{"compound": "Sc2B", "space_group": "R-3m", "method": "LDA", "density [g/cm^3]": 3.47, "electronic DOS g(EF) [per eV per atom]": 1.08}
{"compound": "wurtzite ZnSe", "space_group": "P63mc", "method": "r²SCAN", "total (electronic + ionic) dielectric constant": 9.3, "experimental value": "ZnSe (F-43m): static permittivity 9.2 (300 K)"}
{"compound": "LiSmSe₂", "space_group": "I4₁/amd", "method": "GGA-PBE", "remark": "4f levels left out", "calculated direct band gap [eV]": 1.52}
{"compound": "MoTc₂B₄C", "space_group": "P3m1", "method": "r²SCAN", "volume [Å^3/atom]": 9.3}
{"compound": "LiYbCl₃", "space_group": "Cmcm", "method": "HSE", "calculated band gap [eV]": 3.54}
{"compound": "half-Heusler ZrCoSb", "space_group": "F4̄3m", "method": "GGA-PBEsol", "calculated band gap [eV]": 1.07}
{"compound": "MgThN2", "space_group": "P3m1", "method": "r2SCAN+rVV10", "effective hole mass mh* along the direction of largest mass [m₀]": 0.93, "energy separation to the next band at the valence band maximum [eV]": 0.55, "closest approach in energy of the next band to the lowest conduction band in the vicinity of the CBM [eV]": 1.51, "minimum splitting between the top two valence bands near the VBM [eV]": 0.37, "magnitude of the exchange splitting of the conduction band edge [eV]": 0.00, "absolute VBM offset between spin channels [eV]": 0.00}
{"compound": "KMgP", "space_group": "P4/nmm", "method": "GGA-PBE", "remark": "doubtful", "mh* (harmonic average over directions) [m₀]": 0.769}
{"compound": "MgCd4S5", "space_group": "I-4", "method": "HSEsol", "enthalpy of formation [eV/atom]": -0.92}
{"compound": "Mg₃Ir(CN)₃", "space_group": "P6₃/m", "method": "LDA", "volume [Å^3/atom]": 12.5}
{"compound": "Rb₂GeF₆", "space_group": "P3̄m1", "system": "gap: own, wavelength: 589, thickness: 500", "method": "r2SCAN with independent particles and r2SCAN's gap, where absorption reaches 1 per μm", "photon energy at which the absorption coefficient reaches 1 μm⁻¹ [eV]": 7.59}
{"compound": "Ni₂CoSe₄", "space_group": "C2/m", "method": "r²SCAN", "density [g/cm^3]": 6.96, "electronic DOS g(EF) [per eV per atom]": 0.51}
{"compound": "BaCu₄Se₃", "space_group": "Cmcm", "method": "r²SCAN", "enthalpy of formation [eV/atom]": -0.71}
{"compound": "ordered In₀.₅Ga₀.₅S", "space_group": "R3m", "system": "ultrathin sheet, 3L", "method": "PBE+D3(BJ)", "calculated minimum direct energy gap [eV]": 1.118}
{"compound": "Ti₂VCN₂", "space_group": "I4/mmm", "method": "GGA-PBE", "density of electronic states g(E) within roughly 0.2 eV on either side of the Fermi level [states/eV per atom]": 0.401}
{"compound": "RuSi3O8", "space_group": "Immm", "method": "GGA-PBEsol", "remark": "not the ground state", "mean nearest-neighbour (NN) distance of ruthenium for a coordination number of 6 [angstrom]": 1.938}
{"compound": "Y₂InN₃", "space_group": "P3̄m1", "method": "optB88-vdW", "K0 [GPa]": 156}
{"compound": "Y2C", "space_group": "R-3m", "system": "at 3 GPa", "method": "PW91", "volume [Å^3/atom]": 22.0, "experimental value": "Y2C (R-3m) at ambient pressure: volume 22.71 Å³/atom (diffraction)"}
{"compound": "SnCl₃", "space_group": "P31c", "method": "r2SCAN+rVV10", "top vibrational frequency ν_max at q = 0 (no LO–TO correction) [cm^-1]": 328, "differential Raman cross-section per unit volume of the most intense peak between 150 and 450 cm⁻¹ [10⁻⁹ per cm and steradian]": 255.1, "Raman efficiency summed over all non-longitudinal modes between 150 and 450 cm⁻¹ [10⁻⁹ per cm and steradian]": 683.7, "integrated intensity of the strongest Raman peak between 150 and 450 cm⁻¹ relative to the total above 50 cm⁻¹ (LO modes excluded) [%]": 23}
{"compound": "Na₃PO₃S", "space_group": "R3c", "method": "HSE", "calculated band gap [eV]": 5.55}
{"compound": "Hg₂SO₄", "space_group": "Pmma", "method": "an optimally tuned hybrid (PBE-based)", "tuned short-range exact-exchange mixing parameter [%]": 49.1, "second central moment of the Wannier function used in the tuning procedure [Å²]": 2.54}
{"compound": "ordered Hg₀.₅Zn₀.₅Se", "space_group": "R3m", "method": "Stillinger-Weber (force field)", "K0 [GPa]": 59}
{"compound": "Hf2CS", "space_group": "R-3m", "method": "r²SCAN", "enthalpy of formation [eV/atom]": -1.40}
{"compound": "K₃Al₂V₃O₁₂", "space_group": "Ia3̄d", "method": "r²SCAN", "calculated band gap [eV]": 3.66}